| Compound | Space group | System | lab value | Method | Volume [Å³/atom] |
|---|---|---|---|---|---|
| Ni1 O1 Zr3 | Cmcm | +0.75% biaxial strain in the (010) plane | - | PBEsol | 16 |
| Ga1 Ir1 Rh1 Sc1 | I-4m2 | - | - | r2SCAN+SOC | 15 |
| Al1 Co2 Sn2 | P-3m1 | +1% biaxial strain in the (10-10) plane | - | BLYP | 18 |
| Mg4GaSn2 | P1 | - | - | r²SCAN | 23 |
| N2 Nb1 Zr1 | P-6m2 | - | - | PBEsol | 11 |
| Ba1 Ca2 P2 | P-3m1 | -1.5% uniaxial strain along [11-20] | - | r²SCAN | 31 |
| Co5 W1 | Pm | - | - | SevenNet-0 (machine-learned potential) | 12 |
| Mg1 Ni1 Si3 | Cmmm | - | - | r²SCAN | 15 |
| Ga1 Mg2 O6 Pt1 | R3 | - | - | SevenNet-l3i5 (machine-learned potential) | 11 |
| C8H6IN3 | Pna2_1 | - | - | r2SCAN+rVV10 | 12 |
| Mg4 Mn6 O15 Rb1 | Im-3m | - | - | r²SCAN | 11 |
| As1 Sb3 Sn2 Zn2 | C2 | - | - | r2SCAN+rVV10 | 30 |
| Pb3WO6 | P21/c | - | - | r2SCAN+rVV10 | 17 |
| Ba4 Cs2 Cu1 Si29 Zn4 | I-4 | - | - | r²SCAN | 21 |
| SrMn4P2 | Cmmm | - | - | r²SCAN | 17 |
| C1 I1 N1 | R3m | at 1 GPa | - | LDA | 21 |
| Ce1 K2 Nb5 O15 | P4/mbm | - | - | r2SCAN+U | 14 |
| Cd5 S2 Se1 Te2 | I4mm | - | - | r²SCAN | 26 |
| Mg1 Te1 | Pa-3 | - | Mg1 Te1 (P63mc): volume 32.42 Å³/atom (diffraction) | r2SCAN+rVV10 | 31 |
| F2 O8 P2 Sr1 V2 | P1 | - | - | r2SCAN+U | 12 |
| Zn1 Zr2 | I4/mmm | - | - | OFR2 | 20 |
| Fe1 Li1 O4 Pt1 | Imma | - | - | r2SCAN+U | 11 |
| Se2 Sn1 Sr1 | Cm | - | - | r2SCAN+rVV10 | 29 |
| Al1 C4 Cu1 N4 | P-43m | - | - | LAK | 20 |
| Ag1 Br3 Ra1 | C2/m | - | - | r2SCAN+rVV10 | 34 |
| C2 In1 Si1 Ti4 | P-6m2 | - | - | r²SCAN | 14 |
| RbBrF2 | P63/mmc | -2% biaxial strain in the (0001) plane | - | HISS | 27 |
| Ga4 Hg1 La2 Pd2 Zn1 | C222 | - | - | HISS+SOC | 20 |
| C15H15Cl2N3O4 | P-1 | - | - | r2SCAN+rVV10 | 10 |
| C2 Sn2 Ta3 Ti1 | P3m1 | - | - | PBEsol | 15 |
| Ba3 Ni2 O9 Pd1 | P6_3/mmc | - | - | r2SCAN+U | 14 |
| hcp Al | P63/mmc | -1.6% uniaxial strain along [0001] | unstrained Al (Fm-3m): volume 16.41 Å³/atom (diffraction) | EAM (force field) | 17 |